First-principles data

Formula & Symmetry & System & Theory & Remark & Result & measured \\
\hline
Zn2BeSe2Br2 & P-4m2 & - & HSE06 & - & calculated least direct gap 3.88 eV; density 3.21 g/cm³; energy above competing phases 47 meV/atom & - \\
Bi2Hg3S2Cl8 & C2/m & - & HSEsol & - & calculated least direct gap 4.07 eV & band gap 3.26 eV (optical measurement) \\
ScInSe2 & R-3m & - & HSE06 & - & calculated least direct gap 1.52 eV; calculated band gap with spin-orbit coupling 0.51 eV & - \\
CsMnCr(CN)6 & F-43m & - & r²SCAN & - & calculated least direct gap 1.21 eV & - \\
CuFe2Mo3O12 & P-1 & - & r2SCAN+U & - & calculated least direct gap 1.26 eV & - \\
PbPaCl6 & P-31c & - & HSE06 & - & calculated least direct gap 3.15 eV & - \\
EuThF6 & Cmme & - & HSE06 & - & calculated least direct gap 3.41 eV; calculated band gap with spin-orbit coupling 3.09 eV & - \\
Co3B7O13Br & F222 & - & HSE06 & - & calculated least direct gap 4.86 eV & - \\
Cs2LiVS4 & Fddd & - & HSE06 & - & calculated least direct gap 2.54 eV; calculated band gap with spin-orbit coupling 2.54 eV & - \\
NaYTe2 & R-3m & - & HSE06 & - & calculated least direct gap 2.97 eV; calculated band gap with spin-orbit coupling 1.52 eV; calculated least direct gap with spin-orbit coupling 2.64 eV & - \\
BiSe2 & C2/m & - & GW (G0W0 from r2SCAN) & - & calculated least direct gap 0.82 eV; quasiparticle weight at valence top 0.75; quasiparticle weight at conduction bottom 0.78; calculated band gap with spin-orbit coupling 0.50 eV; calculated least direct gap with spin-orbit coupling 0.73 eV & - \\
Ba2SmInSe5 & Cmc21 & on the r2SCAN+rVV10 structure & G0W0 from r2SCAN & 4f levels left out & calculated least direct gap 2.43 eV & - \\
CuIn3Se5 & Pm & - & HSE06 & - & calculated least direct gap 1.02 eV; calculated band gap with spin-orbit coupling 0.95 eV & CuIn3Se5 (phase not stated): band gap 1.23 eV \\
cubic ZnIn2S4 & Fd-3m & - & GW (G0W0 from r2SCAN) & - & calculated least direct gap 2.70 eV; quasiparticle weight at valence top 0.76; quasiparticle weight at conduction bottom 0.80; calculated band gap with spin-orbit coupling 2.58 eV; calculated least direct gap with spin-orbit coupling 2.69 eV & band gap 2.4 eV (spinel, 80 K, photoluminescence and resonant Raman); ZnIn2S4 (hexagonal, P63mc): band gap 2.4 eV (powder, UV-vis diffuse reflectance) \\
Na2CeVO4 & P2/m & - & HSE06 & - & calculated least direct gap 1.82 eV & - \\
Ca2YNpN4 & P2/m & - & HSE06 & - & calculated least direct gap 1.74 eV & - \\
OsBr5Cl & P-1 & - & HSE06 & - & calculated least direct gap 0.79 eV & - \\
TlHoTe2 & R-3m & - & HSE06 & 4f levels left out & calculated least direct gap 1.97 eV & - \\
PrAlO3 & R-3c & - & HSE06 & 4f levels left out & calculated least direct gap 5.51 eV & - \\
MgB2C2 & Pnnm & - & GW (G0W0 from r2SCAN) & - & calculated least direct gap 2.80 eV; quasiparticle weight at valence top 0.78; quasiparticle weight at conduction bottom 0.79 & - \\
SrTi2SnO6 & I4mm & - & HSE06 & - & calculated least direct gap 2.95 eV & - \\
Cu2CdSiTeSe3 & Cm & - & HSE06 & - & calculated least direct gap 1.38 eV; calculated band gap with spin-orbit coupling 1.26 eV; calculated least direct gap with spin-orbit coupling 1.26 eV & - \\
K5Li3BaMgNi2As4S4 & P-1 & - & HSE06 & - & calculated least direct gap 1.59 eV; calculated band gap with spin-orbit coupling 1.59 eV & - \\
Sr2AuP & Fm-3m & - & HSE06 & - & calculated least direct gap 1.33 eV; calculated band gap with spin-orbit coupling 0.84 eV; calculated least direct gap with spin-orbit coupling 0.96 eV & - \\
Ba4SnTe5 & I4/mmm & - & HSE06 & - & calculated least direct gap 1.41 eV; calculated band gap with spin-orbit coupling 1.26 eV; calculated least direct gap with spin-orbit coupling 1.26 eV & - \\
LiMnFeF6 & P321 & - & HSE06 & - & calculated least direct gap 3.02 eV & - \\
KAgFe2Cl8 & P-3m1 & - & HSE06 & - & calculated least direct gap 3.08 eV & - \\
C13H14N2O2 & P-1 & - & r2SCAN+rVV10 & - & calculated least direct gap 1.82 eV & - \\
SrBeI4 & I41/amd & - & HSE06 & - & calculated least direct gap 4.69 eV; calculated band gap with spin-orbit coupling 4.41 eV & - \\
Na2SO3 & P-3 & - & HSE06 & - & calculated least direct gap 6.72 eV; density 2.62 g/cm³; energy above competing phases 81 meV/atom & density 2.63 g/cm³ (printed as specific gravity) \\
K2SO4 & Pnma & - & HSE06 & - & calculated least direct gap 7.37 eV; calculated band gap with spin-orbit coupling 7.37 eV & - \\
Sr3LaNb3O12 & R3 & - & HSE06 & - & calculated least direct gap 4.88 eV; calculated band gap with spin-orbit coupling 4.72 eV & - \\